La2Ir4ZnSi3 (P-4m2) by r2SCAN meta-GGA -> La 5d PDOS per atom integrated over occupied states 2.2, La 5d-band center vs. EF (occupied states) -3.13 eV, La 4f PDOS per atom integrated over occupied states 0.2, La 4f-band center vs. EF (occupied states) -2.23 eV, Ir 5d PDOS per atom integrated over occupied states 8.1, Ir 5d-band center vs. EF (occupied states) -3.16 eV
N1 Ti1 (P63/mmc, no. 194), initial structure: wurtzite by DFT-LDA -> volume 11 Å³ per atom [expt.: N1 Ti1 (Fm-3m): volume = 9.49 Å³/atom (diffraction)]
C18H15IO2S (P21, no. 4) by r²SCAN+rVV10 -> magnitude of the I quadrupole coupling constant 1777 MHz, highest nuclear quadrupole resonance frequency of iodine 532 MHz
AuSc6Se5 (C2/m) by r2SCAN meta-GGA -> ħω_p 2.25 eV, r.m.s. Fermi speed 3.51 ×10⁵ m/s, ρλ 35.6 ×10⁻¹⁶ Ω m², min. plasma freq. 2.15 eV, maximum plasma energy ħω_p 2.38 eV, ρλ product along the best axis 31.6 ×10⁻¹⁶ Ω m²